First-principles data

CoLi3N2 (Immm) by DFT (r2SCAN) -> maximum local moment m_max 1.47 μB, magnetization 0.00 T, lowest energy among non-FM spin configurations, referenced to FM -51.8 meV per magnetic atom
RuLaCa7 (Cmcm) by DFT (r2SCAN) -> maximum local moment m_max 0.05 μB, magnetization 0.02 T, absolute value of the spin polarization at EF 3 %
Li9Mn4Ti3O16 (P1) by DFT (r2SCAN) (remark: the magnetic order is undecided) -> maximum local moment m_max 3.72 μB, magnetization 0.68 T, absolute value of the spin polarization at EF 59 %, lowest energy among non-FM spin configurations, referenced to FM 1 meV per magnetic atom
MoScMn2O6 (P1) by r2SCAN+U -> maximum local moment m_max 4.12 μB, magnetization 0.00 T, lowest energy among non-FM spin configurations, referenced to FM -24 meV per magnetic atom
La2CrVO6 (P21/c) by r2SCAN+U -> maximum local moment m_max 2.37 μB, magnetization 0.10 T, lowest energy among non-FM spin configurations, referenced to FM -53 meV per magnetic atom
Lu2Co5B4 (Fmmm) by DFT (r2SCAN) (remark: the magnetic order is undecided) -> maximum local moment m_max 0.22 μB, magnetization 0.02 T, absolute value of the spin polarization at EF 26 %, lowest energy among non-FM spin configurations, referenced to FM 1 meV per magnetic atom
H3OCoBr3 (R3c) by DFT (r2SCAN) -> maximum local moment m_max 2.54 μB, magnetization 0.00 T, lowest energy among non-FM spin configurations, referenced to FM -96 meV per magnetic atom
CuCrO5As (C2/c) by DFT (r2SCAN) -> maximum local moment m_max 2.40 μB, magnetization 0.26 T, lowest energy among non-FM spin configurations, referenced to FM -35.8 meV per magnetic atom
V4Al (I4/mmm) by DFT (r2SCAN) -> maximum local moment m_max 1.84 μB, magnetization 0.00 T, absolute value of the spin polarization at EF 0.0 %
orthorhombic lanthanum orthoferrite (Pnma) by DFT (PBE) -> maximum local moment m_max 3.56 μB, magnetization 0.00 T, lowest energy among non-FM spin configurations, referenced to FM -140 meV per magnetic atom [measured: ordered moment = 4.6 μB (for Fe), saturation magnetisation = 0.00829 T (orthoferrite (perovskite), 298 K, weak net moment of canted antiferromagnet)]
Eu2PF2 (P-3m1) by DFT (r2SCAN) (remark: the magnetic order is undecided) -> maximum local moment m_max 6.45 μB, magnetization 1.53 T, absolute value of the spin polarization at EF 100 %, lowest energy among non-FM spin configurations, referenced to FM 0.0 meV per magnetic atom
U2Na15P3 (P-3m1) by DFT (r2SCAN) (remark: the magnetic order is undecided) -> maximum local moment m_max 1.99 μB, magnetization 0.07 T, absolute value of the spin polarization at EF 33 %, lowest energy among non-FM spin configurations, referenced to FM 0.0 meV per magnetic atom
PtTi2 (I4/mcm) by DFT (r2SCAN) -> maximum local moment m_max 0.79 μB, magnetization 0.00 T, absolute value of the spin polarization at EF 0.0 %, lowest energy among non-FM spin configurations, referenced to FM -53 meV per magnetic atom
Cr2RbSbTe2 (P6_3/mmc) by r2SCAN+rVV10 -> maximum local moment m_max 3.34 μB, magnetization 0.00 T, absolute value of the spin polarization at EF 0.0 %, lowest energy among non-FM spin configurations, referenced to FM -62.5 meV per magnetic atom
InY2 (P6_3/mmc) by DFT (r2SCAN) -> maximum local moment m_max 0.35 μB, absolute value of the spin polarization at EF 77 %
IrUGe (Pnma) by DFT (PBE) -> maximum local moment m_max 1.45 μB, magnetization 0.00 T, absolute value of the spin polarization at EF 0.0 %, lowest energy among non-FM spin configurations, referenced to FM -17 meV per magnetic atom [measured: ordered moment = 0.36 μB (for U)]
Be2Ni3Mn (P4/mmm) by DFT (r2SCAN) -> maximum local moment m_max 3.57 μB, magnetization 0.00 T, absolute value of the spin polarization at EF 0.0 %, lowest energy among non-FM spin configurations, referenced to FM -246 meV per magnetic atom
Ni2Cu3S12 (P2/m) by r2SCAN+rVV10 (remark: the magnetic order is undecided) -> maximum local moment m_max 1.11 μB, magnetization 0.10 T, absolute value of the spin polarization at EF 27 %, lowest energy among non-FM spin configurations, referenced to FM 3 meV per magnetic atom
V5Fe3O12 (P1) by r2SCAN+U -> maximum local moment m_max 3.89 μB, magnetization 0.29 T, lowest energy among non-FM spin configurations, referenced to FM -125 meV per magnetic atom
MoGa3O6 (R-3) by DFT (r2SCAN) -> maximum local moment m_max 1.28 μB, magnetization 0.00 T, lowest energy among non-FM spin configurations, referenced to FM -222 meV per magnetic atom
CoFeS4 (P21/c) by DFT (r2SCAN) -> maximum local moment m_max 1.10 μB, magnetization 0.14 T, absolute value of the spin polarization at EF 100 %, lowest energy among non-FM spin configurations, referenced to FM 19 meV per magnetic atom
Sn2Ir4Gd (I4/mcm) by DFT (PBE) -> maximum local moment m_max 6.93 μB, magnetization 0.59 T, absolute value of the spin polarization at EF 1 %, lowest energy among non-FM spin configurations, referenced to FM 0.0 meV per magnetic atom
Al3FeO6 (R-3) by r2SCAN+U (remark: the magnetic order is undecided) -> maximum local moment m_max 3.94 μB, magnetization 0.65 T, lowest energy among non-FM spin configurations, referenced to FM -0.1 meV per magnetic atom
LiUSiO5 (Aem2) by DFT (r2SCAN) -> maximum local moment m_max 0.89 μB, magnetization 0.00 T, lowest energy among non-FM spin configurations, referenced to FM -7 meV per magnetic atom
Cs2KTiF6 (Immm) by r2SCAN+U (remark: the magnetic order is undecided) -> maximum local moment m_max 0.72 μB, magnetization 0.06 T, lowest energy among non-FM spin configurations, referenced to FM 0.0 meV per magnetic atom
PtCoO3 (C2/m) by r2SCAN+U -> maximum local moment m_max 2.63 μB, magnetization 0.00 T, lowest energy among non-FM spin configurations, referenced to FM -9 meV per magnetic atom
TiNiSi-type CoMnSi by DFT (PBE) -> maximum local moment m_max 2.86 μB, magnetization 1.13 T, absolute value of the spin polarization at EF 39 %, lowest energy among non-FM spin configurations, referenced to FM 45 meV per magnetic atom [measured: ordered moment = 2.6 μB (for Mn, at 4.2 K, by neutron diffraction)]
VEu2I6 (R-3) by DFT (PBE) -> maximum local moment m_max 6.90 μB, magnetization 0.48 T, lowest energy among non-FM spin configurations, referenced to FM 0.0 meV per magnetic atom
KNiCl3 (potassium nickel trichloride) (Pm-3m) by r2SCAN+rVV10 -> maximum local moment m_max 1.50 μB, magnetization 0.00 T, lowest energy among non-FM spin configurations, referenced to FM -240 meV per magnetic atom
Ru2Y2Te (P6_3/mmc) by DFT (r2SCAN) (remark: the magnetic order is undecided) -> maximum local moment m_max 0.20 μB, magnetization 0.00 T, absolute value of the spin polarization at EF 0.0 %, lowest energy among non-FM spin configurations, referenced to FM -3 meV per magnetic atom
CrAsO4 (chromium(III) arsenate) (I4_1md) by r2SCAN+U+rVV10 -> maximum local moment m_max 2.34 μB, magnetization 0.00 T, lowest energy among non-FM spin configurations, referenced to FM -13 meV per magnetic atom
Co2Ge3Se8 (I-4) by DFT (r2SCAN) -> maximum local moment m_max 2.24 μB, magnetization 0.00 T, lowest energy among non-FM spin configurations, referenced to FM -119 meV per magnetic atom